DFT results

PET-OMat-S+D3(BJ) (machine-learned potential) gives Rb4SnGe3Sb2Bi2 in Cm, no. 8 a V/N of 35.9 Å³/atom.
r²SCAN+rVV10 gives Sr2PtAs2 in C2/m, no. 12 a V/N of 25.5 Å³/atom.
DFT (r2SCAN) gives TlMn3S5 in P-1, no. 2 a V/N of 20.0 Å³/atom.
DFT (r2SCAN) predicts that NdOs2Al2B in P4/mmm, no. 123 has a V/N of 16.6 Å³/atom.
DFT (r2SCAN) gives Zr3S in Cmcm, no. 63 a V/N of 19.6 Å³/atom.
DFT (r2SCAN) predicts that Sr2Cu15Zn2 in R-3m, no. 166 has a V/N of 14.3 Å³/atom.
DFT (PBEsol) predicts that IrRu in Pmma has a V/N of 13.7 Å³/atom.
r²SCAN+rVV10 predicts that Sr6Bi2Mg2Te5 in R-3m, no. 166 has a V/N of 35.3 Å³/atom.
DFT (r2SCAN) gives La4Co5Ru in C2/m, no. 12 a V/N of 20.2 Å³/atom.
r²SCAN+rVV10 gives Cd5Te4Se in P3m1, no. 156 a V/N of 33.3 Å³/atom.
In the lab, Cs2TiCl6 (Fm-3m) shows a volume of 29.64 Å³/atom (diffraction). DFT (PBEsol) gives cesium hexachlorotitanate (Cs2TiCl6) in P-3m1, no. 164 a V/N of 28.6 Å³/atom.
DFT (r2SCAN) gives Hf2ZrC3 in P-3m1, no. 164 a V/N of 12.7 Å³/atom.